Simulation summary

1. δ-HfN, (001) biaxial strain, ε$_{∥}$ = +3%, ε$_{⊥}$ = 0: PBEsol (remark: without LO-TO splitting) highest phonon wavenumber at q = 0 (without LO–TO splitting) 498 cm-1
2. rhombohedral ordered Sn$_{0.125}$Si$_{0.875}$ (R3m): PBEsol (remark: without LO-TO splitting) highest phonon wavenumber at q = 0 (without LO–TO splitting) 488 cm-1
3. ilmenite-type MgGeO3 (R-3), at 4 GPa: PET-OMAD-S (machine-learned potential) (remark: without LO-TO splitting) highest phonon wavenumber at q = 0 (without LO–TO splitting) 704 cm-1 [experimental value: MgGeO3 (R-3) at ambient pressure: highest zone-centre phonon 719 cm⁻¹ (powder, 293 K, Raman spectroscopy)]
4. tetragonal ZrCs$_{2}$SCl$_{4}$ (P4mm): r2SCAN (remark: without LO-TO splitting) highest phonon wavenumber at q = 0 (without LO–TO splitting) 302 cm-1
5. cubic Ga$_{2}$Au (Fm$\bar{3}$m), uniaxial strain ε = -1.2% along [001]: CHGNet 0.3.0 (machine-learned potential) (remark: without LO-TO splitting) highest phonon wavenumber at q = 0 (without LO–TO splitting) 97 cm-1
6. trigonal WVTa$_{2}$C$_{2}$ (P3m1): MACE-MPA-0 (machine-learned potential) (remark: without LO-TO splitting) highest phonon wavenumber at q = 0 (without LO–TO splitting) 604 cm-1
7. hexagonal VTaC$_{2}$ (P$\bar{6}$m2): PBEsol (remark: without LO-TO splitting) highest phonon wavenumber at q = 0 (without LO–TO splitting) 798 cm-1
8. β-cristobalite SiO$_{2}$ (I$\bar{4}$2d), uniaxial strain ε = -2% along [001]: PBEsol (remark: without LO-TO splitting) highest phonon wavenumber at q = 0 (without LO–TO splitting) 1110 cm-1 [experimental value: unstrained SiO2 (P42/mnm): highest zone-centre phonon 966.2 cm⁻¹ (Raman)]
9. tetragonal ordered Mo$_{0.5}$W$_{0.5}$Al$_{3}$ (P4/mmm): EAM (force field) (remark: doubtful: it relaxed to a cell whose proportions differ from the given one's by over 8%; without LO-TO splitting) highest phonon wavenumber at q = 0 (without LO–TO splitting) 276 cm-1
10. A15 AuTa$_{3}$: PBEsol (remark: without LO-TO splitting) highest phonon wavenumber at q = 0 (without LO–TO splitting) 209 cm-1
11. hexagonal Cu$_{2}$TaTi (P$\bar{6}$m2): PBEsol (remark: without LO-TO splitting) highest phonon wavenumber at q = 0 (without LO–TO splitting) 245 cm-1
12. InAlP2 (P3m1): r2SCAN+D4 (remark: without LO-TO splitting) highest phonon wavenumber at q = 0 (without LO–TO splitting) 424 cm-1